Simulation summary

| formula | symmetry | theory | result | measured |
|---|---|---|---|---|
| germanium-III | - | PBEsol | volume 20.5 Å³ per atom | volume 20.45 Å³/atom (diffraction) |
| Bi8AuAsCl9 | P21/c | r2SCAN+rVV10 | mean Bader basin volume (Bi) 27.4 Å³; mean Bader basin volume (Au) 25.8 Å³; mean Bader basin volume (As) 25.9 Å³; mean Bader basin volume (Cl) 29.5 Å³ | - |